{"compound": "MgNi3Al9", "space_group": "C2/m", "method": "DFT (r2SCAN)", "remark": "metallic, and in good metals electrons carry most of the heat", "K/G": 1.76, "v_l [km/s]": 7.27, "shear-wave speed c_s [km/s]": 4.13, "average sound velocity [km/s]": 4.59, "Debye temperature θ_D [K]": 560, "minimum lattice thermal conductivity [W m-1 K-1]": 1.5}
{"compound": "tetragonal GdNi9In2", "space_group": "P4/mbm", "method": "DFT (r2SCAN)", "remark": "metallic, and in good metals electrons carry most of the heat", "K/G": 2.26, "v_l [km/s]": 5.12, "shear-wave speed c_s [km/s]": 2.70, "average sound velocity [km/s]": 3.02, "Debye temperature θ_D [K]": 378, "minimum lattice thermal conductivity [W m-1 K-1]": 1.0}
{"compound": "orthorhombic Ba2MgHfS5", "space_group": "Cmc21", "method": "r²SCAN+rVV10", "K/G": 1.82, "v_l [km/s]": 4.21, "shear-wave speed c_s [km/s]": 2.37, "average sound velocity [km/s]": 2.64, "Debye temperature θ_D [K]": 268, "minimum lattice thermal conductivity [W m-1 K-1]": 0.58}
{"compound": "hexagonal LaNi2Al", "space_group": "P63/mmc", "method": "DFT (r2SCAN)", "remark": "metallic, and in good metals electrons carry most of the heat", "K/G": 2.50, "v_l [km/s]": 4.58, "shear-wave speed c_s [km/s]": 2.34, "average sound velocity [km/s]": 2.62, "Debye temperature θ_D [K]": 295, "minimum lattice thermal conductivity [W m-1 K-1]": 0.74}
{"compound": "mawbyite (PbFe2(AsO4)2(OH)2)", "method": "r²SCAN+U", "K/G": 2.04, "v_l [km/s]": 5.43, "shear-wave speed c_s [km/s]": 2.96, "average sound velocity [km/s]": 3.30, "Debye temperature θ_D [K]": 434, "minimum lattice thermal conductivity [W m-1 K-1]": 1.2}
{"compound": "monoclinic KSnS4", "space_group": "P21/c", "method": "r²SCAN+rVV10", "K/G": 1.86, "v_l [km/s]": 3.68, "shear-wave speed c_s [km/s]": 2.06, "average sound velocity [km/s]": 2.29, "Debye temperature θ_D [K]": 229, "minimum lattice thermal conductivity [W m-1 K-1]": 0.49}
{"compound": "orthorhombic Sr3Zn4Ge4", "space_group": "Immm", "method": "DFT (r2SCAN)", "remark": "metallic, and in good metals electrons carry most of the heat", "K/G": 1.36, "v_l [km/s]": 4.52, "shear-wave speed c_s [km/s]": 2.75, "average sound velocity [km/s]": 3.04, "Debye temperature θ_D [K]": 321, "minimum lattice thermal conductivity [W m-1 K-1]": 0.70}
{"compound": "trigonal Ba3SrSi2O8", "space_group": "P-3m1", "method": "DFT (r2SCAN)", "K/G": 1.96, "v_l [km/s]": 5.21, "shear-wave speed c_s [km/s]": 2.87, "average sound velocity [km/s]": 3.20, "Debye temperature θ_D [K]": 378, "minimum lattice thermal conductivity [W m-1 K-1]": 0.96}
{"compound": "tetragonal Ho3PON4", "space_group": "I4/mcm", "method": "DFT (r2SCAN)", "K/G": 1.49, "v_l [km/s]": 6.25, "shear-wave speed c_s [km/s]": 3.71, "average sound velocity [km/s]": 4.11, "Debye temperature θ_D [K]": 541, "minimum lattice thermal conductivity [W m-1 K-1]": 1.5}
{"compound": "monoclinic La4SbAs2P", "space_group": "P2/m", "method": "r²SCAN+rVV10", "remark": "metallic, and in good metals electrons carry most of the heat", "K/G": 1.64, "v_l [km/s]": 4.60, "shear-wave speed c_s [km/s]": 2.67, "average sound velocity [km/s]": 2.96, "Debye temperature θ_D [K]": 283, "minimum lattice thermal conductivity [W m-1 K-1]": 0.57}
{"compound": "trigonal Bi4GeTe7", "space_group": "P-3m1", "observed": "Debye temperature 135.7 K (polycrystal, calorimetric, low-temperature heat capacity)", "method": "r²SCAN+rVV10", "K/G": 1.55, "v_l [km/s]": 2.82, "shear-wave speed c_s [km/s]": 1.66, "average sound velocity [km/s]": 1.84, "Debye temperature θ_D [K]": 170, "minimum lattice thermal conductivity [W m-1 K-1]": 0.33}
{"compound": "monoclinic SrCaTi2Ge2O10", "space_group": "P21", "method": "DFT (r2SCAN)", "K/G": 2.34, "v_l [km/s]": 6.41, "shear-wave speed c_s [km/s]": 3.34, "average sound velocity [km/s]": 3.74, "Debye temperature θ_D [K]": 481, "minimum lattice thermal conductivity [W m-1 K-1]": 1.4}
{"compound": "SnTe5", "space_group": "C2/m", "method": "r²SCAN+rVV10", "remark": "metallic, and in good metals electrons carry most of the heat", "K/G": 1.98, "v_l [km/s]": 2.64, "shear-wave speed c_s [km/s]": 1.45, "average sound velocity [km/s]": 1.61, "Debye temperature θ_D [K]": 150, "minimum lattice thermal conductivity [W m-1 K-1]": 0.30}
{"compound": "monoclinic C12H14CoLiN10O2", "space_group": "C2/c", "method": "r²SCAN+rVV10", "K/G": 2.79, "v_l [km/s]": 4.27, "shear-wave speed c_s [km/s]": 2.10, "average sound velocity [km/s]": 2.36, "Debye temperature θ_D [K]": 314, "minimum lattice thermal conductivity [W m-1 K-1]": 0.94}
{"compound": "triclinic Cu5Au4Ga", "space_group": "P-1", "method": "DFT (r2SCAN)", "remark": "metallic, and in good metals electrons carry most of the heat", "K/G": 4.79, "v_l [km/s]": 3.76, "shear-wave speed c_s [km/s]": 1.52, "average sound velocity [km/s]": 1.72, "Debye temperature θ_D [K]": 211, "minimum lattice thermal conductivity [W m-1 K-1]": 0.64}
{"compound": "hexagonal Sr5InGa5", "space_group": "P-6m2", "method": "DFT (r2SCAN)", "remark": "metallic, and in good metals electrons carry most of the heat", "K/G": 1.79, "v_l [km/s]": 3.62, "shear-wave speed c_s [km/s]": 2.05, "average sound velocity [km/s]": 2.28, "Debye temperature θ_D [K]": 223, "minimum lattice thermal conductivity [W m-1 K-1]": 0.47}
{"compound": "rhombohedral AgBiIn4Se8", "space_group": "R3m", "method": "r²SCAN+rVV10", "K/G": 4.44, "v_l [km/s]": 3.54, "shear-wave speed c_s [km/s]": 1.47, "average sound velocity [km/s]": 1.67, "Debye temperature θ_D [K]": 165, "minimum lattice thermal conductivity [W m-1 K-1]": 0.40}
{"compound": "rhombohedral AgAu2Sn4", "space_group": "R-3m", "method": "DFT (r2SCAN)", "remark": "metallic, and in good metals electrons carry most of the heat", "K/G": 4.50, "v_l [km/s]": 3.17, "shear-wave speed c_s [km/s]": 1.31, "average sound velocity [km/s]": 1.48, "Debye temperature θ_D [K]": 153, "minimum lattice thermal conductivity [W m-1 K-1]": 0.39}
{"compound": "orthorhombic CaLaNi2In4", "space_group": "Amm2", "method": "DFT (r2SCAN)", "remark": "metallic, and in good metals electrons carry most of the heat", "K/G": 2.19, "v_l [km/s]": 3.91, "shear-wave speed c_s [km/s]": 2.08, "average sound velocity [km/s]": 2.33, "Debye temperature θ_D [K]": 247, "minimum lattice thermal conductivity [W m-1 K-1]": 0.57}
{"compound": "orthorhombic Al5P3S3", "space_group": "Pmm2", "method": "DFT (r2SCAN)", "K/G": 1.77, "v_l [km/s]": 6.77, "shear-wave speed c_s [km/s]": 3.84, "average sound velocity [km/s]": 4.27, "Debye temperature θ_D [K]": 459, "minimum lattice thermal conductivity [W m-1 K-1]": 1.0}
{"compound": "monoclinic iridium pernitride", "space_group": "P21/c", "method": "DFT (r2SCAN)", "K/G": 1.63, "v_l [km/s]": 7.08, "shear-wave speed c_s [km/s]": 4.12, "average sound velocity [km/s]": 4.57, "Debye temperature θ_D [K]": 650, "minimum lattice thermal conductivity [W m-1 K-1]": 1.9}
{"compound": "trigonal K3V3O8", "space_group": "P-3m1", "method": "r²SCAN+U", "K/G": 1.67, "v_l [km/s]": 5.78, "shear-wave speed c_s [km/s]": 3.33, "average sound velocity [km/s]": 3.70, "Debye temperature θ_D [K]": 451, "minimum lattice thermal conductivity [W m-1 K-1]": 1.2}
{"compound": "monoclinic Rb3TlCl6", "space_group": "P21/c", "method": "r²SCAN+rVV10", "K/G": 2.20, "v_l [km/s]": 2.90, "shear-wave speed c_s [km/s]": 1.54, "average sound velocity [km/s]": 1.72, "Debye temperature θ_D [K]": 164, "minimum lattice thermal conductivity [W m-1 K-1]": 0.34}
{"compound": "monoclinic Sc6As5Te", "space_group": "C2/m", "method": "DFT (r2SCAN)", "remark": "metallic, and in good metals electrons carry most of the heat", "K/G": 1.46, "v_l [km/s]": 5.78, "shear-wave speed c_s [km/s]": 3.46, "average sound velocity [km/s]": 3.82, "Debye temperature θ_D [K]": 411, "minimum lattice thermal conductivity [W m-1 K-1]": 0.92}